{"compound": "ordered Sr0.5Ca0.5PdO3", "space_group": "Amm2, orthorhombic", "method": "hybrid DFT (HSE06)", "computed band gap [eV]": 2.27}
{"compound": "Cu3PS4", "space_group": "Pmn21, orthorhombic", "method": "hybrid DFT (HSE06)", "computed band gap [eV]": 2.47}
{"compound": "Ce2O2S", "space_group": "P-3m1, trigonal", "method": "DFT (PBEsol)", "computed band gap [eV]": 0.00}
{"compound": "ZnTe", "space_group": "F-43m", "method": "hybrid DFT (HSE06)", "computed band gap [eV]": 2.24, "observed": "band gap 2.25 eV (cubic, 300 K)"}
{"compound": "YRuSi", "space_group": "P4/nmm", "system": "(100) surface, 10.4 Å film", "method": "HISS", "computed band gap [eV]": 0.00}
{"compound": "α-U2N3", "method": "hybrid DFT (HSE06)", "computed band gap [eV]": 0.39}
{"compound": "ordered Mg0.6Zn0.4O", "space_group": "I4/mmm, tetragonal", "system": "at 6 GPa", "method": "hybrid DFT (HSE06)", "computed band gap [eV]": 4.20}
{"compound": "FrGeH3", "space_group": "Pmn21, orthorhombic", "method": "hybrid DFT (HSE06)", "computed band gap [eV]": 2.61}
{"compound": "Bi3PSe3", "space_group": "P21/m, monoclinic", "method": "hybrid DFT (HSE06)", "computed band gap [eV]": 0.85}
{"compound": "RuCu", "space_group": "Pm-3m, cubic", "method": "hybrid DFT (HSE06)", "computed band gap [eV]": 0.00}
{"compound": "Co3O2F4", "space_group": "P42/mnm", "method": "hybrid DFT (HSE06)", "computed band gap [eV]": 2.06}
{"compound": "Hf2WS5Te", "space_group": "P3m1, trigonal", "method": "vdW-DF3-opt1", "computed band gap [eV]": 0.00}
{"compound": "ordered NaMg0.5Cd1.5AlTe4", "space_group": "P1, triclinic", "method": "hybrid DFT (HSE06)", "computed band gap [eV]": 2.34}
{"compound": "CuAuSn8", "space_group": "C222, orthorhombic", "method": "HISS", "computed band gap [eV]": 0.00}
{"compound": "PtGeF4", "space_group": "Pmn21", "method": "DFT (PBEsol)", "computed band gap [eV]": 0.00}
{"compound": "baddeleyite-type TiO2", "system": "+4.5% shear strain between [100] and [010]", "method": "DD-r2SCANH", "computed band gap [eV]": 3.96, "observed": "unstrained TiO2 (anatase, I41/amd): band gap 3.2 eV (bulk)"}
{"compound": "In2GaAsPSb", "space_group": "P1", "method": "CAM-B3LYP", "computed band gap [eV]": 2.83}
{"compound": "stibnite Sb2S3", "system": "+0.75% uniaxial strain along [001]", "method": "sX-LDA", "computed band gap [eV]": 1.50, "observed": "unstrained Sb2S3 (stibnite, Pnma): band gap 1.72 eV"}
{"compound": "NaLiSn2Te3", "space_group": "P63mc, hexagonal", "method": "r2SCANh", "computed band gap [eV]": 1.53}
{"compound": "K3ScSb2O6", "space_group": "P-3m1, trigonal", "method": "DFT (r2SCAN)", "computed band gap [eV]": 3.04}
{"compound": "SiSSe", "space_group": "Ima2, orthorhombic", "system": "at 2 GPa", "method": "rVV10", "computed band gap [eV]": 1.56}
{"compound": "MoIrZn", "space_group": "P4mm, tetragonal", "method": "hybrid DFT (HSE06)", "computed band gap [eV]": 0.00}
{"compound": "spinel MgSc2Se4", "space_group": "Fd-3m", "method": "hybrid DFT (HSE06)", "computed band gap [eV]": 2.03, "observed": "band gap 2.3 eV (powder, optical absorption)"}
{"compound": "NbAu2Zn", "space_group": "Fm-3m", "method": "hybrid DFT (HSE06)", "computed band gap [eV]": 0.00}